Computed values

At the HSE06 hybrid DFT level, Cu5Sr2F14 (space group C2/c, #15) shows a calculated E_g of 4.5 eV. According to r2SCAN meta-GGA, ordered Sn0.25Ge0.75S0.5Se0.5 (space group R3m, #160) (at 3 GPa) has a calculated E_g of 0.3 eV. At the r2SCAN meta-GGA level, SnCo (space group P4/nmm, #129) shows a calculated E_g of 0.0 eV. Experimentally, SnCo (P6/mmm) has a band gap of 0 eV (metallic, no gap). At the HSE06 hybrid DFT level, C14H10CuN2O11Sr (space group P-1, #2) shows a calculated E_g of 3.4 eV. According to HSE06+D3(BJ), bismuth telluride (space group C2/m, #12) has a calculated E_g of 0.5 eV. As measured, Bi2Te3 (R-3m) has a band gap of 0.15 eV (0 K). According to DD-PBE0, thionyl chloride (space group P21/c, #14) (at 1 GPa) has a calculated E_g of 5.8 eV. According to r2SCAN+U, MnCs3O4 (space group I-42m, #121) has a calculated E_g of 2.3 eV. At the HSE06 hybrid DFT level, Y6GeSi2S3 (space group C2/m, #12) shows a calculated E_g of 0.0 eV.